DFT results

formula & space group & system & method & remark & result & observed \\
\hline
Al$_{6}$Ge$_{5}$ & R$\bar{3}$c & - & AM05 & - & calculated largest gap near E$_{F}$ 0.370 eV; calculated energy separation between the highest filled and lowest empty states 0.370 eV & - \\
DyAl & Pbcm & - & DFT (r2SCAN) & - & plasma energy ħω_p 2.3 eV; Fermi velocity v$_{F}$ (rms) 0.30 ×10⁶ m/s; logarithmic average phonon frequency ω$_{log}$ 13 meV; Allen–Dynes root-mean-square phonon frequency ω$_{2}$ 18 meV; electron-phonon coupling constant λ times mean square phonon energy 100 meV²; phonon energy at which the cumulative electron-phonon coupling λ(ω) reaches half its total 12 meV & - \\
pyrochlore La$_{2}$Zr$_{2}$O$_{7}$(110)/bcc W(110) stack & - & - & r2SCAN+rVV10 & this method missed its lab check & bulk static ε$_{zz}$ of the film material (z along the film normal) 28.1; bulk electronic dielectric constant of the film material normal to the interface 4.48 & - \\
ZrV$_{4}$Mn$_{5}$ & P4/mmm & - & DFT (r2SCAN) & - & (ρλ)_max (worst transport axis) 73.4 ×10⁻¹⁶ Ω m²; transport spin polarization 40 % & - \\
Sr$_{3}$CaHf$_{4}$O$_{12}$ & Pm & holes in the valence band & HSE06 with spin–orbit coupling & - & largest ratio of power factor to scattering time at 300 K 20 ×10¹⁰ W/(m K² s); largest ratio of power factor to scattering time at 600 K 32 ×10¹⁰ W/(m K² s); largest ratio of power factor to scattering time at 900 K 37 ×10¹⁰ W/(m K² s) & - \\
rubidium gadolinium bis(molybdate) (RbGdMo$_{2}$O$_{8}$) & P$\bar{3}$m1 & - & DFT (r2SCAN) & - & energy above the convex hull 38 meV/atom; cohesion energy 5.81 eV per atom; density 3.85 g/cc & - \\
YSnF$_{7}$ & P2$_{1}$/c & - & DFT (r2SCAN) & - & E$_{f}$ -3.52 eV per atom & - \\
Cs3AuBrF & P21/m & - & r2SCAN+rVV10 & - & EFG tensor eigenvalue V$_{zz}$ for Br 1.64 ×10²¹ V/m²; EFG asymmetry (Br) 0.32; magnitude of C$_{Q}$(Br) 12.3 MHz; Br NQR frequency ν$_{NQR}$ (highest line) 6.24 MHz; EFG tensor eigenvalue V$_{zz}$ for F -0.29 ×10²¹ V/m²; EFG asymmetry (F) 0.81 & - \\
TiMnPtAl & F$\bar{4}$3m & - & DFT (r2SCAN) & - & rigidity modulus 121 GPa; modulus of elasticity 305 GPa; ν 0.26; density 9.92 g/cc; B 208 GPa; universal anisotropy 0.01 & - \\
RbSc5Te8 & C2/m & - & r2SCAN+rVV10 & - & first moment of the normalized rubidium partial phonon density of states 44 cm-1; first moment of the normalized scandium partial phonon density of states 188 cm-1; first moment of the normalized tellurium partial phonon density of states 100 cm-1 & - \\
LiEuP3O9 & P-1 & - & DFT (r2SCAN) & - & E$_{VBM}$ − E$_{VBM}$(opposite spin) 5.52 eV; conduction band edge splitting ΔE$_{c}$ between spin channels 0.14 eV & - \\
CsGeTaS$_{5}$ & P$\bar{1}$ & at 3 GPa & DFT (r2SCAN) & - & unit-cell edge length a 6.940 Å; cell parameter along the b axis 6.893 Å; c-axis length 8.850 Å; density 4.738 g/cc; mean nearest-neighbour distance 2.400 Å; shortest S nearest-neighbour distance 2.181 Å & CsGeTaS5 (P-1): a = 7.012, b = 7.202, c = 9.267 Å (cell quoted from ICSD entry 417875, on the paper's own axes); CsGeTaS5 (triclinic, P-1) at ambient pressure: density 4.363 g/cm³ (calculated from X-ray cell) \\